{"compound": "TeSe3O", "space_group": "P1", "method": "B3PW91", "computed lowest direct band-gap energy E_dir [eV]": 2.362}
{"compound": "alpha-magnesium pyrovanadate", "system": "[010] axis strained by -3%, remaining dimensions unchanged", "method": "HSE06", "computed lowest direct band-gap energy E_dir [eV]": 4.964, "elastic strain energy [meV per atom]": 6.227, "uniaxial tensile stress (negative in compression) [GPa]": -5.782}
{"compound": "Li2CdPbBr6", "space_group": "R3, #146", "method": "r2SCAN+D3(BJ)", "computed lowest direct band-gap energy E_dir [eV]": 3.609}
{"compound": "SrCaIn4O8", "space_group": "F-43m, #216", "method": "BLYP", "computed lowest direct band-gap energy E_dir [eV]": 2.113}
{"compound": "scandium aluminate (ScAlO3)", "space_group": "R-3, #148", "method": "PBEsol", "computed lowest direct band-gap energy E_dir [eV]": 4.596}
{"compound": "Rb2LaYO4", "space_group": "P2/m, #10", "method": "mBJ", "computed lowest direct band-gap energy E_dir [eV]": 4.885}
{"compound": "SnGeBi2Te5", "space_group": "R3m, #160", "system": "+2.4% [1-100] uniaxial strain", "method": "HSE06", "computed lowest direct band-gap energy E_dir [eV]": 0.403}
{"compound": "Cs2Au2HfSe3S", "space_group": "P1", "method": "ωB97X", "computed lowest direct band-gap energy E_dir [eV]": 6.662}
{"compound": "C10F8", "space_group": "P21/c, #14", "method": "HSE06+D3(BJ)", "computed lowest direct band-gap energy E_dir [eV]": 4.073}
{"compound": "CaPtAs2O8", "space_group": "C2/m, #12", "system": "biaxially strained by +2% in the (001) plane", "method": "PBE0", "computed lowest direct band-gap energy E_dir [eV]": 4.177, "elastic strain energy [meV per atom]": 4.635, "average in-plane stress (σxx + σyy)/2 (tensile > 0) [GPa]": 2.843}
{"compound": "Ge2H7N3O2", "space_group": "P-1, #2", "method": "DD-PBE0", "computed lowest direct band-gap energy E_dir [eV]": 6.363}
{"compound": "titanium orthosilicate (TiSiO4)", "space_group": "Cmmm, #65", "method": "B1WC", "computed lowest direct band-gap energy E_dir [eV]": 2.579}
{"compound": "CaMgS2", "space_group": "P4/mmm", "method": "PBEsol", "computed lowest direct band-gap energy E_dir [eV]": 2.291}
{"compound": "MgTe", "space_group": "Fm-3m", "method": "B1WC", "computed lowest direct band-gap energy E_dir [eV]": 3.067, "lab value": "MgTe (F-43m): band gap = 3.5 eV (quoted in the Experimental column of Table 1)"}
{"compound": "RbCu3S2", "space_group": "C2/m, #12", "method": "r2SCAN0", "computed lowest direct band-gap energy E_dir [eV]": 2.539}
{"compound": "GaAl3P4", "space_group": "Pmm2, #25", "system": "biaxially strained by -1.5% in the (100) plane", "method": "GW (G0W0@r2SCAN)", "computed lowest direct band-gap energy E_dir [eV]": 2.284}
{"compound": "xenon (Xe)", "space_group": "Fm-3m, #225", "system": "P = 4 GPa", "method": "PBEsol+D3", "computed lowest direct band-gap energy E_dir [eV]": 6.289, "lab value": "Xe (solid, Fm-3m) at ambient pressure: band gap = 9.3 eV (55 K)"}
{"compound": "Mg2SeTe", "space_group": "P3m1, #156", "method": "PBE0", "computed lowest direct band-gap energy E_dir [eV]": 3.284}
{"compound": "AlN", "space_group": "F-43m", "system": "+3% shear strain between [110] and [001]", "method": "DD-RSH-CAM", "computed lowest direct band-gap energy E_dir [eV]": 6.163, "lab value": "AlN (F-43m): smallest direct gap = 5.93 eV (film, spectroscopic ellipsometry)"}
{"compound": "Ag2GaBO4", "space_group": "I-4, #82", "system": "biaxially strained by +1.5% in the (001) plane", "method": "TASK", "computed lowest direct band-gap energy E_dir [eV]": 1.825}
{"compound": "Rb2PbZnF6", "space_group": "Fm-3m, #225", "method": "HSE06", "computed lowest direct band-gap energy E_dir [eV]": 6.295}
{"compound": "C3S2", "space_group": "Cmce", "system": "at 2 GPa", "method": "r2SCANh", "computed lowest direct band-gap energy E_dir [eV]": 2.296}
{"compound": "FrK4Br5", "space_group": "Immm, #71", "method": "HSEsol", "computed lowest direct band-gap energy E_dir [eV]": 5.102}
{"compound": "(11-20)-oriented BaCdOPo surface", "space_group": "P63mc, #186", "system": "11.1 Å thick", "method": "HISS", "computed lowest direct band-gap energy E_dir [eV]": 2.469}